C15 ScAl₂ (space group Fd3̄m) by PET-MAD, by thermodynamic integration → melting point by a universal potential 1762 K, heat of fusion by a universal potential 82.2 kJ/mol, change of volume on melting by a universal potential 9.0 % [measured: melting point 1693 K]
Ca2ZnAl3 (space group P63/mmc) by PET-MAD, by thermodynamic integration → melting point by a universal potential 998 K, heat of fusion by a universal potential 88.2 kJ/mol, change of volume on melting by a universal potential 10.9 %
Zr₅Pb₃B (space group P6₃/mcm) by PET-MAD, by thermodynamic integration → melting point by a universal potential 2145 K, heat of fusion by a universal potential 376.2 kJ/mol, change of volume on melting by a universal potential 10.8 %
Zr₂Cu₈Be₉ (space group R3̄m) by PET-MAD, by thermodynamic integration → melting point by a universal potential 1209 K, heat of fusion by a universal potential 310 kJ/mol, change of volume on melting by a universal potential 3.6 %
monoclinic Na₃AlF₆ by PET-MAD, by thermodynamic integration → melting point by a universal potential 1335 K, heat of fusion by a universal potential 117 kJ/mol, change of volume on melting by a universal potential 21.4 % [measured: melting point 1006 °C (cryolite)]
gamma-TiAl (space group P4/mmm) by PET-MAD, by thermodynamic integration → melting point by a universal potential 1827 K, heat of fusion by a universal potential 54.2 kJ/mol, change of volume on melting by a universal potential 5.5 % [measured: TiAl (γ, P4/mmm): melting point 1452 °C (maximum melting temperature of γ phase, from phase diagram)]
VFe3 (space group P4/mmm) by PET-OMat, by thermodynamic integration → melting point by a universal potential 1337 K, heat of fusion by a universal potential 68.0 kJ/mol, change of volume on melting by a universal potential 2.3 %
ZrCu2P2 (space group P-3m1) by PET-MAD, by thermodynamic integration → melting point by a universal potential 1753 K, heat of fusion by a universal potential 123.0 kJ/mol, change of volume on melting by a universal potential 3.4 %
MnRhSi (space group Pnma) by PET-OMat, by thermodynamic integration → melting point by a universal potential 1375 K, heat of fusion by a universal potential 57.9 kJ/mol, change of volume on melting by a universal potential -0.7 %
ScPtSi (space group Pnma) by PET-MAD, by thermodynamic integration → melting point by a universal potential 2063 K, heat of fusion by a universal potential 115.5 kJ/mol, change of volume on melting by a universal potential 8.8 %
LiCaCrF6 (space group P-31c) by PET-OMat, by thermodynamic integration → melting point by a universal potential 955 K, heat of fusion by a universal potential 75.6 kJ/mol, change of volume on melting by a universal potential 8.8 %
Ta₃Co₂Si (space group Fd3̄m) by PET-OMat, by thermodynamic integration → melting point by a universal potential 1500 K, heat of fusion by a universal potential 97.2 kJ/mol, change of volume on melting by a universal potential 2.7 %
Th₂ReOs₃ (space group Cmcm) by PET-MAD, by thermodynamic integration → melting point by a universal potential 1657 K, heat of fusion by a universal potential 152.4 kJ/mol, change of volume on melting by a universal potential 8.9 %